First-principles data

compound & space group & theory & remark & result & measured \\
\hline
PbBiVO5 & C2/m & HSE06 & - & theoretical least direct gap 3.92 eV; theoretical band gap with spin-orbit coupling 3.48 eV; theoretical least direct gap with spin-orbit coupling 3.77 eV & - \\
monoclinic mercury zinc fluoride (Hg3ZnF4) & P2_1/c & HSE06 & - & theoretical least direct gap 2.48 eV & - \\
tetragonal rubidium bismuth copper fluoride (RbBiCu2F8) & I422 & HSE06 & - & theoretical least direct gap 4.93 eV; theoretical band gap with spin-orbit coupling 4.61 eV & - \\
rhombohedral UNBr (uranium nitride bromide) & R-3m & HSE06 & - & theoretical least direct gap 1.16 eV & - \\
cubic cesium lithium americium bromide (Cs2LiAmBr6) & Fm-3m & HSE06 & - & theoretical least direct gap 2.48 eV & - \\
monoclinic lithium tantalum oxide (LiTa3O8) & P2_1/c & HSE06 & - & theoretical least direct gap 5.33 eV; theoretical band gap with spin-orbit coupling 5.23 eV; density 8.18 g/cm³; energy above competing phases -6 meV/atom & - \\
triclinic C18H12O14Yb2 & P-1 & HSE06 & - & theoretical least direct gap 4.12 eV & - \\
rhombohedral yttrium bismuth scandium oxide (YBi2ScO6) & R3 & HSE06 & - & theoretical least direct gap 4.39 eV; theoretical band gap with spin-orbit coupling 3.79 eV; theoretical least direct gap with spin-orbit coupling 3.88 eV & - \\
Cd4ZnO5 & I4 & HSE06 & - & theoretical least direct gap 2.24 eV; theoretical band gap with spin-orbit coupling 1.04 eV & Cd0.8Zn0.2O (alloy, Fm-3m): optical gap = 2.52 eV (film, Optical gap) \\
Ga12SbAs2P9 & Cm & HSE06 & - & theoretical least direct gap 1.18 eV; theoretical band gap with spin-orbit coupling 1.14 eV & - \\
orthorhombic Mn(N2H4)(SO4) & Pccn & HSE06 & - & theoretical least direct gap 5.37 eV & - \\
triclinic RuGe4P4 & P1 & HSE06 & - & theoretical least direct gap 2.00 eV; theoretical band gap with spin-orbit coupling 1.90 eV & - \\
holmium dititanate pyrochlore & - & PBE0 & 4f levels left out & theoretical least direct gap 5.29 eV & - \\
triclinic C20H16N4O16Yb2 & P-1 & HSE06 & - & theoretical least direct gap 3.37 eV & - \\
monoclinic Pa2N3Cl & C2/m & HSE06 & - & theoretical least direct gap 3.23 eV; theoretical band gap with spin-orbit coupling 3.11 eV; theoretical least direct gap with spin-orbit coupling 3.17 eV & - \\
triclinic C8H24La2O20P4 & P-1 & HSE06 & - & theoretical least direct gap 5.35 eV; theoretical band gap with spin-orbit coupling 5.34 eV & - \\